Calculated properties

Within hybrid DFT (HSE06), orthorhombic MgZnTe2 (Pmn21) is found to have a calculated least direct gap of 2.70 eV, a calculated band gap with spin-orbit coupling of 2.42 eV and a calculated least direct gap with spin-orbit coupling of 2.42 eV. Experiment gives LiNb3O8 (P21/c) a band gap of 3.71 eV (powder, diffuse reflectance). LiNb3O8 (P21/c) was studied in hybrid DFT (HSE06), where its calculated least direct gap equals 4.69 eV. monoclinic Cs2W(O2)4 (P21/c) was studied in hybrid DFT (HSE06), where its calculated least direct gap equals 4.25 eV, its calculated band gap with spin-orbit coupling equals 4.20 eV and its calculated least direct gap with spin-orbit coupling equals 4.24 eV. monoclinic SiSeS (P21/c) was studied in vdW-DF-cx, where its calculated least direct gap equals 2.60 eV. orthorhombic Cu2FeCl6 (Ima2) was studied in r2SCAN+U+rVV10, where its calculated least direct gap equals 0.67 eV.